Calculated properties

Calculations on ordered W₀.₇₅Mo₀.₂₅S₂ (Imm2, orthorhombic) (at a pressure of 4 GPa) with HSE06 yield a calculated minimum direct energy gap of 2.068 eV. In experiments on W0.75Mo0.25S2 (alloy, P63/mmc), the optical gap is 1.9 eV (1 layer, reflectance contrast at room temperature).
With PBEsol+D3(BJ), we obtain for Cs2RbTlCl4 (I4/mmm) (+2% uniaxial strain along [001]) a calculated minimum direct energy gap of 3.851 eV.
With DD-RSH-CAM, we obtain for CdK₂SiSe₄ (I4̄, tetragonal) a calculated minimum direct energy gap of 3.705 eV.
With HSE06, we obtain for ordered Mg₀.₆Hg₀.₄S₀.₂Te₀.₈ (R3m, rhombohedral) (+2% [11̄00] uniaxial strain) a calculated minimum direct energy gap of 1.077 eV, an E(ε) − E(0) of 1.695 meV per atom and a uniaxial normal stress (compression negative) of 0.855 GPa.
With GW (G0W0@HSE06), we obtain for Ga2Te5 (I4/m) (+3% uniaxial strain along [100]) a calculated minimum direct energy gap of 2.056 eV. As measured, Ga2Te5 (I4/m) has a smallest direct gap of 1.36 eV (film, optical absorption corrected for scattering).
Calculations on Cd5Se3Te2 (R3m) (-0.75% uniaxial strain along [0001]) with HSE06 yield a calculated minimum direct energy gap of 1.016 eV, an E(ε) − E(0) of 0.315 meV per atom and a uniaxial normal stress (compression negative) of -0.431 GPa. In experiments on CdSe0.6Te0.4 (hexagonal, P63mc), the band gap is 1.55 eV (film, optical absorption).
Calculations on sodium carbide (NaC) (I4₁/acd, tetragonal) with HSE06 yield a calculated minimum direct energy gap of 4.766 eV.
Calculations on Mg₅HgS₃Se₃ (P3m1, trigonal) with GW (G0W0@r2SCAN) yield a calculated minimum direct energy gap of 2.518 eV.
Calculations on CaRbClBr₂ (Cmcm, orthorhombic) (in the unit cell of KCaClBr₂) with PBEsol yield a calculated minimum direct energy gap of 4.704 eV.
Calculations on ordered Ge₀.₅Si₂.₅N₄ (F4̄3m, cubic) (+0.8% [111] uniaxial strain) with LDA yield a calculated minimum direct energy gap of 3.394 eV.
Calculations on Na₂KSbO₄ (I4̄2m, tetragonal) with PBEsol+D3(BJ) yield a calculated minimum direct energy gap of 2.726 eV.
With HSE06, we obtain for the ordered Sc₀.₅In₀.₅N(112̄0) surface (P3m1, trigonal) (slab thickness = 3.6 Å) a calculated minimum direct energy gap of 2.379 eV.
Calculations on Y2O2Te (I4/mmm) with M06-HF yield a calculated minimum direct energy gap of 7.894 eV.
Calculations on MnK₃Cl₅ (I4/mcm, tetragonal) (magnetic moments reversed on every other (101) plane) with HISS yield a calculated minimum direct energy gap of 6.344 eV and a highest spin magnetic moment among all atomic sites of 4.481 μB.
With B3LYP, we obtain for Zn₅Hg₂S₄Se₃ (R3m, rhombohedral) a calculated minimum direct energy gap of 1.020 eV.
Calculations on Ga₂AgNaTe₄ (I4̄2m, tetragonal) with HSE06 yield a calculated minimum direct energy gap of 0.890 eV.